Simulation summary

PBEsol predicts that Y2Pt10In3Ga (Amm2) has a density of states within about 0.4 eV of the Fermi level of 0.291 states/eV per atom.
r2SCAN predicts that Nb4FeP (P4/mcc) has a mean Bader basin volume (Nb) of 16.0 Å³, a mean Bader basin volume (Fe) of 14.7 Å³ and a mean Bader basin volume (P) of 16.2 Å³.
r2SCAN+rVV10 predicts that orthorhombic Na2PtO2 (010) on a perovskite YScO3 (001) substrate, fit 4 has a work of separation of 1.20 J/m², a shortest distance across of 2.19 Å and an interface dipole of -1.05 eV.
r2SCAN predicts that CsK2Rb2F5 (C2/m) has a shortest distance from K to its first shell of neighbours of 2.651 Å and a longest distance from K to its first shell of neighbours of 2.799 Å.
r2SCAN gives spinel Cu2GeO4 (I41/amd) an energy above hull of 42 meV/atom, a cohesive energy of 4.47 eV/atom and a density of 5.79 g/cm³.
SevenNet-0 (machine-learned potential) gives Hf2VAu (P4/mmm) a lowest optical phonon at the zone centre (negative if imaginary) of 60.29 cm⁻¹.
HSE06 predicts that bixbyite Ni2O3 has a computed band gap of 0.0 eV.
r2SCAN predicts that La3Sc2Ag3 (Immm) has a density of 6.39 g/cm³.
PBEsol predicts that Fe2MnAl (I4mm) has a plasma energy (carriers by spin, each) of 1.8 eV, a states at Fermi level (carriers by spin, each) of 0.66 per eV per atom, an electron phonon coupling lambda (carriers by spin, each) of 1.18 and a transport electron phonon coupling (carriers by spin, each) of 1.16.
vdW-DF-cx predicts that PbO2 (P-3m1) has a volume of 15 Å³/atom. In the lab, PbO2 (P42/mnm) shows a volume of 13.88 Å³/atom (diffraction).
r2SCAN gives HfTi3Si2C6 (P3m1) (-0.75% biaxial strain in the (0001) plane) a lowest optical phonon at the zone centre (negative if imaginary) of 31.50 cm⁻¹.
r2SCAN predicts that cubic perovskite CsCaF3 (Pm-3m) has a volume of 18 Å³/atom.